Computed values

Within VASP (PBE+U), Ag(100)|MgO|MnO|NiO at −0.5% strain is found to have an electronic work function φ of 3.72 eV, an ordering energy E_ord of 52.6 meV and an ideal work of separation of 0.432 J/m².
CsSnCl₃ in P2₁/c, No. 14 was studied in DFT-PBE, where its crystallographic density Dx equals 3.07 g/cm³, its decomposition energy (negative if stable) equals -22 meV atom⁻¹ and its cohesive energy equals 3.13 eV atom⁻¹. Measurements on it find a density of 3.46 g/cm³ (monoclinic, single crystal, X-ray density).
Ni₂Ta₆C₃S₆ in C2/m, No. 12 was studied in r2SCAN+rVV10, where its ΔEf equals -0.94 eV atom⁻¹.
Within DFT-r2SCAN, AcTh₂P₂ in I4₁/amd, No. 141 is found to have a crystallographic density Dx of 8.23 g/cm³, a cohesive energy of 5.66 eV atom⁻¹ and a DOS at the Fermi level of 0.746 per eV per atom.
Within DFT-r2SCAN, EuPdZn in Pnma, No. 62 is found to have a largest site-resolved magnetic moment of 6.79 Bohr magnetons, a saturation magnetic polarisation Js of 1.32 T, an abs((N_↑ − N_↓)/(N_↑ + N_↓)) at EF of 42 % and an energy of the lowest non-ferromagnetic order relative to the ferromagnetic state of 9 meV per magnetic atom.
Na2Tl4PbBi in I4/mmm was studied in DFT-PBEsol, where its magnetic moment equals 0.00 μ_B/atom.
RhVSe4 in P-42m was studied in DFT-PBEsol, where its volume per atom equals 25.4 A^3/atom.
Si₃HfCN₃ in P4mm, No. 99 was studied in DFT-r2SCAN, where its average DOS within approximately ±0.2 eV of the Fermi level equals 0.235 states/eV per atom.
LiGeCl₃ in R-3, No. 148 was studied in DFT-r2SCAN, where its magnetic moment equals 0.00 μ_B/atom.
LuYS₃ in Pnma, No. 62 was studied in DFT-HSE06, where its calculated band gap equals 3.11 eV.
Within DFT (LDA), Ni₂Si in I4/mmm, No. 139 is found to have a volume per atom of 11.7 A^3/atom. Experimentally, Ni2Si (P63/mmc) has a volume of 10.22 Å³/atom (diffraction).
α-CsReO₄ was studied in DFT-HSE06, where its calculated minimum direct band gap equals 5.89 eV.
NiAs-type SnCu was studied in SCAN, where its average DOS within approximately ±0.4 eV of the Fermi level equals 0.313 states/eV per atom.
LaMnSiH in P4/nmm, No. 129 was studied in DFT-r2SCAN, where its largest site-resolved magnetic moment equals 3.64 Bohr magnetons, its saturation magnetic polarisation Js equals 0.00 T, its abs((N_↑ − N_↓)/(N_↑ + N_↓)) at EF equals 0.0 % and its energy of the lowest non-ferromagnetic order relative to the ferromagnetic state equals -277 meV per magnetic atom.
Within DFT-PBEsol, Ca₂Pd₂Cd in Immm, No. 71 is found to have a bulk resistivity at room temperature of 7.7 μΩ-cm.
Na2Si3O7 in P21/c was studied in r2SCAN+rVV10, where its ΔEf equals -2.81 eV atom⁻¹.